Computed values

CuI with 20% CuBr, doped with 10^15 cm⁻³ Zn, grown at 200 °C with anion share 0.92 / VASP (PBEsol with hybrid band edges) / log10 of the hole concentration in cm⁻³: 18.60 / log10 of the number of compensating elementary charges per cm³: 16.69
titanium diboride (space group I4₁/amd, No. 141) / r2SCAN meta-GGA / mass per unit volume: 4.55 g/cm3 / cohesive energy: 6.78 eV/atom / DOS at the Fermi level: 0.048 per eV per atom [lab value: TiB2 (P6/mmm): density = 4.5 g/cm³ (pore-free), cohesive energy = 445 kcal/mol (derived from the formation enthalpy)]
Mg1 O2 Zn1 (space group P4/mmm, No. 123), +2.4% biaxial strain in the (001) plane, other dimensions held / GGA-PBE / calculated energy gap: 1.36 eV [lab value: Mg0.5Zn0.5O (alloy): band gap = 4.5 eV (film, metastable solid solution)]
Ag1 Ca1 F1 Te1 (space group P4/nmm, No. 129) / r2SCAN meta-GGA / calculated minimum direct energy gap: 1.956 eV
half-Heusler LuNiBi (space group F-43m, No. 216) / GGA-PBEsol / cell volume per atom: 20.9 Å³ per atom
NaMnSi2O6 (space group C2/c) / r2SCAN+rVV10 (remark: the magnetic order is undecided) / maximum local magnetic moment: 3.26 μB / magnetisation μ_0M: 0.44 T / energy of the lowest non-ferromagnetic order relative to the ferromagnetic state: 0.0 meV per magnetic atom
rock-salt tantalum carbide, at 5 GPa / GGA-PBEsol (remark: without LO-TO splitting) / highest optical phonon frequency at Γ: 581 cm-1
Br2 Cs1 Cu1 (space group I-42d, No. 122) / r2SCAN meta-GGA / magnetic moment per atom: 0.00 μ_B/atom
B1 P1 Rh2 Sr1 (space group P4/nmm, No. 129) / r2SCAN with the coupling to phonons / Sommerfeld constant γ from r2SCAN: 8.09 mJ/(mol K²)
lithium cyanamide (space group I4/mmm, No. 139) / r2SCAN+D4 (remark: without LO-TO splitting) / highest optical phonon frequency at Γ: 2063 cm-1 [lab value: highest zone-centre phonon = 2035 cm⁻¹ (powder, diffuse-reflectance FTIR)]
Nb1 Te4 Zr1 (space group C2/m, No. 12) / r2SCAN+rVV10 / layer exfoliation energy: 23.3 meV Å⁻²
F4 Na1 Pu1 (space group P3, No. 143) / r2SCAN meta-GGA / E_f: -3.77 eV/atom